DFT results

r²SCAN run on monazite neodymium orthophosphate finished: electron eff. mass (7° off the (100) normal) = 0.79 m₀, conduction-band effective mass at 7° from the c axis = 2.7 m₀, electron effective mass along [010] = 3.6 m₀
LDA run on 2H-NbSe2 (P63/mmc), +2% uniaxial strain along [11-20], other dimensions held finished: DOS near EF (about ±0.2 eV) = 0.945 states/eV per atom, strain energy Es = 3.579 meV per atom, uniaxial stress (+ tensile, − compressive) = 2.772 GPa
r²SCAN+rVV10 run on BeTe(100) (F-43m) deposited on InGaP₂(001) (P-4m2) [zincblende (100)], lattice match 4 finished: shortest interfacial contact distance = 2.18 Å
r²SCAN+DMFT at 600 K with J = 0.44 eV and a fixed double counting, paramagnetic run on full-Heusler Co₂TiSn, j: 0.44, double counting: fixed, bands: r2scan, kelvin: 600 finished: DMFT-calculated electronic gap of the paramagnet = 0.0 eV, largest screened local moment along one axis from paramagnetic DMFT = 0.30 μ_B, largest DMFT instantaneous local moment m_inst along the spin quantisation axis = 1.52 μ_B
r²SCAN run on Ba₄Ag (Pm-3m) finished: barium 5d density of states at the Fermi energy per eV per barium atom = 0.71, silver 4d density of states at the Fermi energy per eV per silver atom = 0.016
GGA-PBEsol run on Fe7Pt (I4/mmm) finished: C13 = 160.6 GPa, C33 = 280.6 GPa, C44 = 123.4 GPa, largest atomic spin magnetic moment = 2.663 μ_B, Voigt-Reuss-Hill Poisson ratio ν_VRH = 0.302, longitudinal acoustic velocity (polycrystalline average) = 5.517 km/s
GGA-PBEsol run on TiFe3Cd2 (P4/mmm) finished: net spin moment = 0.88 μ_B/atom
r²SCAN run on Au₅ZnGa (Cmcm) finished: mean atoms-in-molecules (AIM) charge on Au = -0.30 e, mean atoms-in-molecules (AIM) charge on Zn = 0.69 e, mean atoms-in-molecules (AIM) charge on Ga = 0.78 e
GGA-PBEsol run on Ta₂AuSi (P4/mmm) finished: V/N = 15.9 Å^3/atom
r²SCAN run on Hf6Co7Al16 (Fm-3m) finished: phonon cutoff frequency = 414 cm^-1, average phonon frequency = 240 cm^-1, Debye temperature from the mean phonon frequency = 460 K, largest frequency gap in the phonon band structure = 25 cm^-1, energy of zero-point lattice vibrations = 44.6 meV per atom, specific isochoric heat capacity cv at T = 298 K = 0.333 J/g·K
r²SCAN run on Fe₃Co₂Sn (P-3m1) finished: largest local moment = 3.02 μ_B, saturation magnetization = 1.72 T, absolute DOS spin polarization at EF = 19 %, energy gain of the FM state over the most stable alternative spin configuration = 60 meV per magnetic atom
r²SCAN run on Ti₅Zr (P-62m) finished: DOS near EF (about ±0.2 eV) = 1.006 states/eV per atom
GGA-PBEsol run on MgZn2In2Se6 (P1), -1% biaxial strain in the (100) plane finished: strain energy Es = 1.096 meV per atom, half-trace of the in-plane stress tensor (compression negative) = -0.684 GPa
r²SCAN run on CrVO4-type aluminum orthophosphate finished: V/N = 10.4 Å^3/atom; vs lab value: AlPO4 (P3221): volume 12.88 Å³/atom (298 K, diffraction)
r²SCAN run on Ti4NbN (C2/c) finished: mean atoms-in-molecules (AIM) charge on Ti = 0.79 e, mean atoms-in-molecules (AIM) charge on Nb = -1.18 e, mean atoms-in-molecules (AIM) charge on N = -1.99 e
r²SCAN+U+rVV10 shifted to the HSE06 gap run on Tl₂MnCl₅ (Cm) finished: long-wavelength index of refraction = 2.05, high-frequency dielectric constant = 4.19, refractive index at 589 nm = 2.37, Δn (long-wavelength limit) = 0.187, birefringence at 589 nm = 0.421, optical absorption edge at 1 μm⁻¹ (direct transitions only) = 2.25 eV
r²SCAN+rVV10 run on I-42d CuGaSe2(101) on P-3m1 Ho2O2Se(0001), fit 2 finished: work of interfacial separation = 0.501 J/m^2, shortest interfacial contact distance = 1.94 Å, potential step due to the interface dipole = 0.773 eV
r²SCAN run on Nb₄As₃ (Cmcm) finished: mean Nb Bader volume = 15.2 Å3, mean As Bader volume = 20.6 Å3
r²SCAN run on ScMg₂Au (Cmcm) finished: electric field gradient Vzz at Sc = 3.23 ×10²¹ V/m², electric field gradient asymmetry η at the scandium nucleus = 0.00, magnitude of CQ(Sc) = 17.2 MHz, maximum scandium nuclear quadrupole resonance (NQR) frequency = 3.68 MHz, electric field gradient Vzz at Mg = -0.92 ×10²¹ V/m², electric field gradient asymmetry η at the magnesium nucleus = 0.16
r²SCAN+rVV10 run on KNb₂PS₁₀ (Pca2₁) finished: mean atoms-in-molecules (AIM) charge on K = 0.87 e, mean atoms-in-molecules (AIM) charge on Nb = 1.72 e, mean atoms-in-molecules (AIM) charge on P = 1.70 e, mean atoms-in-molecules (AIM) charge on S = -0.60 e
r²SCAN+rVV10 run on CsAuTe3 (C2/c) finished: distance to the convex hull = 16 meV per atom, cohesive energy of the solid = 2.92 eV atom⁻¹, calculated density = 6.31 g/cm^3, formation energy per atom including spin-orbit coupling = -0.487 eV atom⁻¹
r²SCAN run on BaCo₂Ge₂ (I4/mmm) finished: one-dimensional rms displacement of Ba atoms at 298 K = 0.095 Å, one-dimensional rms displacement of Co atoms at 298 K = 0.090 Å, one-dimensional rms displacement of Ge atoms at 298 K = 0.091 Å
r²SCAN+rVV10 run on Si₀.₅₄Na₀.₃Zr₀.₁₆Ox glass (remark: a learned potential made the glass; this method failed its lab check; its conductivities tend to be low) finished: Allen-Feldman thermal conductivity at 300 K = 0.698 W m-1 K-1, thermal diffusivity a (T = 300 K) = 0.353 mm²/s
GGA-PBEsol run on ZrSnO₄ (I4₁/amd) finished: V/N = 13.1 Å^3/atom